{"compound": "orthorhombic IrSiP", "space_group": "Pmn21", "method": "r2SCAN", "static dielectric constant κ": 26.1}
{"compound": "rhombohedral Ta2LiKO6", "space_group": "R3", "method": "MACE-MPA-0 (machine-learned potential)", "minimum optical phonon frequency ω_min at the Γ point (imaginary modes negative) [cm⁻¹]": 48.84}
{"compound": "monoclinic Al3Mo2B10", "space_group": "C2/m", "method": "r2SCAN", "total magnetic moment per atom [μB per atom]": 0.00}
{"compound": "cubic Cu3OI", "space_group": "Pm-3m", "method": "PBEsol", "cell volume per atom [A^3/atom]": 14.4}
{"compound": "monoclinic Bi4ZnMgO12", "space_group": "Pm", "system": "-1.6% biaxial strain in the (001) plane", "method": "PBEsol", "cell volume per atom [A^3/atom]": 13.1}
{"compound": "cubic Ir2AgS4", "space_group": "Fd-3m", "system": "wavelength: 555, thickness: 200", "method": "PBEsol, for the best-conducting or the mean polarisation", "lowest plasmon resonance energy (max-conductivity or avg. polarization) [eV]": 0.96}
{"compound": "CdGeN2", "space_group": "R-3m", "method": "LDA", "remark": "without LO-TO splitting", "highest-frequency Γ mode without LO–TO splitting [cm⁻¹]": 611}
{"compound": "orthorhombic tungsten oxytrichloride (WOCl3)", "space_group": "Imm2", "method": "HSE06", "computed electronic band gap [eV]": 1.44}
{"compound": "zinc-blende ZnSe", "space_group": "F-43m", "system": "at 2 GPa", "measured": "ZnSe (F-43m) at ambient pressure: band gap = 2.58 eV (298 K, direct)", "method": "GW (G0W0 from PBEsol)", "computed direct band gap [eV]": 2.478}
{"compound": "monoclinic BiTlO2", "space_group": "P2", "method": "HSE06 with spin-orbit coupling", "energy gap E_g from the HSE06 hybrid functional with spin–orbit interaction [eV]": 2.13, "HSE06 spin splitting at the valence band maximum [meV]": 6, "VBM Rashba splitting coefficient calculated with HSE06 [eV Å]": 0.08, "HSE06 share of the spin texture along one axis near the VBM [%]": 96, "overall single-axis fraction of the VBM spin texture (HSE06) [%]": 96, "conduction-band-edge spin splitting calculated with HSE06 [meV]": 472}
{"compound": "rhombohedral GaAuO2", "space_group": "R-3m", "method": "PET-OMAD-S (machine-learned potential)", "remark": "without LO-TO splitting", "highest-frequency Γ mode without LO–TO splitting [cm⁻¹]": 642}
{"compound": "zinc-blende gallium antimonide", "space_group": "F-43m", "measured": "a = 6.095 Å (zincblende), density = 5.614 g/cm³ (zincblende)", "method": "PBEsol", "a-axis length [angstrom]": 6.113, "theoretical density [g/cm^3]": 5.568, "avg. NN distance r_NN [angstrom]": 2.647, "mean interatomic distance between gallium and its 4 nearest neighbouring atoms [angstrom]": 2.647}
{"compound": "tetragonal BAlN2", "space_group": "P-4m2", "method": "PBEsol", "bulk modulus B [GPa]": 268}
{"compound": "monoclinic lead(II) sulfide (PbS)", "space_group": "C2/m", "method": "r2SCAN", "max(⟨m_e*⟩, ⟨m_h*⟩) [m₀]": 0.41}
{"compound": "cubic Ir3Nb", "space_group": "Pm-3m", "measured": "volume = 14.75 Å³/atom (diffraction)", "method": "PBEsol", "cell volume per atom [A^3/atom]": 14.6}
{"compound": "tetragonal ZrBaRa2O5", "space_group": "P4mm", "method": "r2SCAN", "theoretical density [g/cm^3]": 7.42, "energy relative to the most stable decomposition products [meV/atom]": 14, "energy of cohesion [eV per atom]": 5.90}
{"compound": "tetragonal Au3Na2KH9", "space_group": "I4/mmm", "method": "an independent-particle absorption spectrum (r2SCAN, shifted to HSE06's gap)", "remark": "by direct transitions alone, 0.07 eV above the indirect gap", "photon energy at α = 1 × 10⁴ cm⁻¹ [eV]": 1.23}
{"compound": "rock-salt strontium telluride", "method": "PBEsol", "Poisson's ratio (Voigt–Reuss–Hill average)": 0.246, "v_L (polycrystal) [km/s]": 3.619, "transverse wave speed c_T in a polycrystalline solid [km/s]": 2.100, "elastic Debye temperature θ_D [K]": 209.7}
{"compound": "vacancy-ordered double perovskite rubidium hexachlorotitanate", "space_group": "Fm-3m", "measured": "density = 2.92 g/cm³ (298 K), a = 9.94 Å (K2PtCl6 type (J1_1))", "method": "r2SCAN", "theoretical density [g/cm^3]": 2.884, "avg. NN distance r_NN [angstrom]": 2.614, "a-axis length [angstrom]": 9.979, "mean distance between the titanium site and the 6 closest atoms [angstrom]": 2.352}
{"compound": "cubic Nb2Ta", "space_group": "Fd-3m", "method": "PBEsol", "E_f [eV per atom]": 0.12}
{"compound": "rhombohedral Hf3Ba5Sb2O15", "space_group": "R3m", "method": "r2SCAN", "computed electronic band gap [eV]": 2.63}
{"compound": "hexagonal Co2SbTe", "space_group": "P-6m2", "method": "r2SCAN", "energy relative to the most stable decomposition products [meV/atom]": 114, "electronic DOS g(E_F) [per eV per atom]": 0.52}
{"compound": "wurtzite SiGe", "space_group": "P63mc", "system": "-0.8% biaxial strain in the (0001) plane", "method": "r2SCAN", "lattice strain perpendicular to the (0001) planes [%]": 0.208}
{"compound": "tetragonal CuBaTeF", "space_group": "P4/nmm", "measured": "band gap = 2.3 eV", "method": "HSE06", "computed electronic band gap [eV]": 1.90}
{"compound": "double perovskite OsCoCa2O6", "method": "HSE06", "HSE06 band gap [eV]": 0.94}
{"compound": "orthorhombic SnPb2F6", "space_group": "Aem2", "method": "r2SCAN", "remark": "without LO-TO splitting", "highest-frequency Γ mode without LO–TO splitting [cm⁻¹]": 415}
{"compound": "rhombohedral Mn2K3O8", "space_group": "R-3m", "method": "r2SCAN", "theoretical density [g/cm^3]": 2.95, "energy of cohesion [eV per atom]": 4.17, "electronic DOS g(E_F) [per eV per atom]": 0.49}
{"compound": "tetragonal Al2InSbAs2", "space_group": "I-4m2", "method": "PBE", "minimum optical phonon frequency ω_min at the Γ point (imaginary modes negative) [cm⁻¹]": 60.06}
{"compound": "AlHf2N MAX phase", "method": "r2SCAN", "cell volume per atom [A^3/atom]": 15.6}
{"compound": "orthorhombic Zn2Ge2As3P", "space_group": "Fmm2", "method": "r2SCAN+D4", "cell volume per atom [A^3/atom]": 21.6}
{"compound": "cubic AlNiNb", "space_group": "F-43m", "method": "HSE06 with spin-orbit coupling", "SOC-included electronic gap at the HSE06 level [eV]": 0.00, "E_inv (HSE06, negative for inverted bands) [eV]": -0.01}
{"compound": "MgZn4S3O2", "space_group": "Imm2", "method": "MACE-MPA-0 (machine-learned potential)", "E_f [eV per atom]": -1.23}